We ran r2SCAN meta-GGA on ErAl3(BO3)4 in R32 (at 600 K) and found that its median free path (heat carriers) is 7.6 nm, its median speed (heat carriers) is 3.1 km/s and its median lifetime (heat carriers) is 2.2 ps.
When Sc2O3(110) covered by Nb(110) is calculated with r2SCAN+rVV10 (remark: this method failed a lab check: work of separation), the work of separation is 1.78 J/m².
When F on O's site next to Y on Zr's site in ZrSiO4 in I41/amd is calculated with r2SCAN meta-GGA, the lowest energy found relative to the nearest pair (charge 0, 4.06 Å apart) is 0.34 eV, the lowest energy found relative to the nearest pair (charge 0, 4.25 Å apart) is 0.26 eV, the lowest energy found relative to the nearest pair (charge 0, 4.37 Å apart) is 0.32 eV, the lowest energy found relative to the nearest pair (charge 0, 4.55 Å apart) is 0.20 eV and the lowest energy found relative to the nearest pair (charge 0, 4.91 Å apart) is 0.29 eV.
We ran HSE06 hybrid DFT on rhombohedral Sr2Ti7O16 in R-3, No. 148 and found that its computed band gap is 4.16 eV.
When monoclinic Pd4Au5Bi in C2/m, No. 12 is calculated with r2SCAN meta-GGA, the mean Bader charge (Pd) is -0.04 e, the mean Bader charge (Au) is -0.12 e and the mean Bader charge (Bi) is 0.77 e.
We ran r2SCAN+U on Magnéli phase W10O29 and found that its magnetic moment is 0.01 μB/atom.
We ran HSE06 hybrid DFT on a hexagonal Mg3YCu3(0001) slab in P63/m, No. 176 (4.4 Å film) and found that its computed band gap is 0.00 eV.
When Ca3PN(110) covered by NbRh3(110) is calculated with r2SCAN+rVV10 (remark: this method failed a lab check: work of separation), the work of separation is 2.30 J/m².
We ran HSE06 hybrid DFT on wurtzite BAs in P63mc, No. 186 and found that its computed band gap is 1.77 eV. Experimentally, BAs (cubic (zinc blende), F-43m) has a band gap of 1.82 eV (single crystal, 300 K, UV-visible absorption).
When monoclinic Cs3TlU2Se6 in C2/m, No. 12 is calculated with r2SCAN+rVV10, the hole mass (along b) is 1.1 m_e and the hole mass (along c) is 45 m_e.
When holes in Li4Pt3Si in R32 is calculated with HSE06+SOC, the Seebeck coefficient at 900 K (doping 1e+18 per cm³) is 5 μV/K, the Seebeck coefficient at 900 K (doping 1e+19 per cm³) is 5 μV/K, the Seebeck coefficient at 900 K (doping 1e+20 per cm³) is 5 μV/K and the Seebeck coefficient at 900 K (doping 1e+21 per cm³) is 6 μV/K.
We ran r2SCAN meta-GGA on tetragonal Sc2CoRh5B2 in P4/mbm, No. 127 and found that its nearest neighbours (Rh–B) is 2.17 Å, its nearest neighbours (Co–Rh) is 2.60 Å and its nearest neighbours (Sc–B) is 2.60 Å.
We ran HSE06 hybrid DFT on interstitial Li in rutile TiO2 in P42/mnm (remark: further charges may be stable) and found that its transition level above valence band (+1/0) is 3.16 eV and its transition level below conduction band (+1/0) is 0.24 eV.
When cubic Ba2PuTiO6 in Fm-3m, No. 225 is calculated with r2SCAN meta-GGA, the electron density of states mass is 30 m_e, the effective density of conduction states at 300 K is 4.2e+21 per cm³, the distance to the next conduction band of its spin is 0.00 eV, the hole density of states mass is 38 m_e, the effective density of valence states at 300 K is 5.8e+21 per cm³ and the distance to the next valence band of its spin is 0.09 eV.
When monoclinic CaBi2RuO8 in P2/m, No. 10 is calculated with r2SCAN meta-GGA, the states at the Fermi level is 0.031 per eV per atom.
When tetragonal Rb3TiOF5 in I4mm, No. 107 is calculated with r2SCAN shifted to the HSE06 gap, the refractive index at long wavelengths is 1.51, the electronic permittivity is 2.28, the refractive index at 589 nm is 1.52, the birefringence at long wavelengths is 0.104, the birefringence at 589 nm is 0.113 and the Abbe number is 59.
When hexagonal Y2Ni2Te in P-6m2, No. 187 (-1% biaxial strain in the (0001) plane) is calculated with HSE06 hybrid DFT, the volume is 22.1 Å³/atom.
When tetragonal SrRu2Ga2C in P4/mmm, No. 123 is calculated with r2SCAN meta-GGA, the states at the Fermi level is 0.23 per eV per atom.
We ran HSE06 hybrid DFT on trigonal ordered Rb0.5Na0.5AgSe in P-3m1, No. 164 and found that its computed band gap is 1.02 eV.
When zincblende Si0.5Ge0.5 in F-43m, No. 216 is calculated with Tersoff (force field), the volume is 21.3 Å³/atom.
When orthorhombic K2VBr4 in Cmmm, No. 65 is calculated with r2SCAN+U+rVV10, the effective density of valence states at 300 K is 1.5e+20 per cm³, the distance to the next valence band of its spin is 0.11 eV and the distance to the valence top of the other spin is 1.54 eV.
When Rb2Ti4H3F21 in P-1 is calculated with r2SCAN meta-GGA, the volume is 14.9 Å³/atom.
When V_Al in monoclinic CaAl2SiO6 in Cc, No. 9 (site 4a at 0.01 0.41 0.52) is calculated with r2SCAN with HSE06 band edges, the unpaired electrons (charge -2) is 1 and the unpaired electrons (charge -3) is 0.00.
We ran r2SCAN+rVV10 on rhombohedral Ag3VSe3S in R3m, No. 160 and found that its formation energy is -0.35 eV/atom.
We ran r2SCAN meta-GGA on Ca6Ag16P in Im-3m and found that its mean Bader charge (Ca) is 1.43 e, its mean Bader charge (Ag) is -0.40 e and its mean Bader charge (P) is -2.10 e.
When monoclinic OsSe2 in C2/m, No. 12 is calculated with r2SCAN+rVV10, the formation energy is -0.22 eV/atom. In the lab, OsSe2 (Pa-3) shows a formation enthalpy of -120.1 kJ/mol (298.15 K).
We ran r2SCAN+SOC on holes in PbUO4 in Pbcm and found that its Seebeck coefficient at 300 K (doping 1e+18 per cm³) is 496 μV/K, its Seebeck coefficient at 300 K (doping 1e+19 per cm³) is 301 μV/K, its Seebeck coefficient at 300 K (doping 1e+20 per cm³) is 125 μV/K and its Seebeck coefficient at 300 K (doping 1e+21 per cm³) is 28 μV/K.
When tetragonal MgV2O4 in I41/a, No. 88 is calculated with r2SCAN+U, the thermal expansion at 300 K (a) is 3.8 ppm/K, the thermal expansion at 300 K (b) is 3.8 ppm/K and the thermal expansion at 300 K (c) is 7.9 ppm/K.
When tetragonal SrAgSi in I-4m2, No. 119 is calculated with r2SCAN meta-GGA, the shear modulus is 19.7 GPa, the Young's modulus is 52.7 GPa, the Poisson ratio is 0.34, the density is 4.92 g/cm³, the hydrostatic bulk modulus is 52.9 GPa and the universal anisotropy index is 0.34.
We ran r2SCAN meta-GGA on monoclinic ZrSiSb2 in Pm, No. 6 and found that its bulk modulus is 89 GPa.
We ran r2SCAN meta-GGA on tetragonal ScZr2ZnO in P4/mmm, No. 123 and found that its bulk modulus is 131 GPa.
When ScZrTaO6 in P42nm is calculated with HSE06 hybrid DFT, the electronic permittivity is 4.40, the refractive index is 2.10, the birefringence is 0.111, the reflectance below the gap is 0.126 and the electronic polarisability is 13.9 Å³ per formula unit.